Compound  Symmetry  Case  Theory  Atomic volume [Å^3/atom]  experimental value
Cs2AgAuTe2  P-6m2, hexagonal  -  r2SCAN+rVV10  36  -
B19 MoRh  Pmma  -  LDA  14  -
OsS2Br12  C2/m, monoclinic  at 1 GPa  rVV10  30  -
GeV4Te8  F-43m  -  r2SCAN+rVV10  26  -
PtInSi  P4/nmm, tetragonal  +1.5% uniaxial strain along [110]  MACE-MPA-0 (machine-learned potential)  19  -
orthorhombic EuF3  -  -  PET-OMATPES (a learned potential that was trained on r2SCAN), at its own relaxed structure and not DFT's  13  volume = 12.74 Å³/atom (diffraction)
Ba2AgSbO6  I4/m  +2.4% uniaxial strain along [001]  PBEsol  15  -
ordered Bi2Te1.5Se1.5  R3m, rhombohedral  -  r2SCAN+rVV10  32  -
chalcopyrite ZnSiAs2  -  -  r2SCAN  21  -
YGa2Al  P4/mmm, tetragonal  -  r2SCAN  19  -
PbErInCl6  P-31c, trigonal  -  r2SCAN+rVV10  32  -
Ru2Ge  P-62m, hexagonal  -  r2SCAN  14  -
C4H5CdClN2O3  P2_1/c, monoclinic  -  r2SCAN+rVV10  11  volume = 11.52 Å³/atom (293 K, diffraction)
Sr8Sb5Cl  I-4, tetragonal  -  r2SCAN+rVV10  35  -
Ti6O  P-31m, trigonal  -  HISS  15  volume = 15.43 Å³/atom (diffraction)
Cu2WO4  P-1, triclinic  -  r2SCAN  13  Cu2WO4 (P1): volume = 12.58 Å³/atom (diffraction)
B2 FeSi  -  +1% biaxial strain in the (111) plane  PET-MAD-S 1.6 (machine-learned potential)  10  -
K2MgBr6  C2/m  -  r2SCAN+rVV10  31  -
Ca3ZnO  Pm-3m, cubic  +2% biaxial strain in the (110) plane  HSE06  23  -
Ba5La3S8  R-3m, rhombohedral  -  r2SCAN+rVV10  29  -
Sc2SnTe5  Cm  no spin  r2SCAN+rVV10  31  -
ordered In0.5Al0.5P0.75As0.25  R3m, rhombohedral  +1% uniaxial strain along [0001]  PBEsol  24  -
Si3GeSn2  P3m1, trigonal  -  PBEsol  25  -
Nb6VZn  I4/mmm  -  r2SCAN  17  -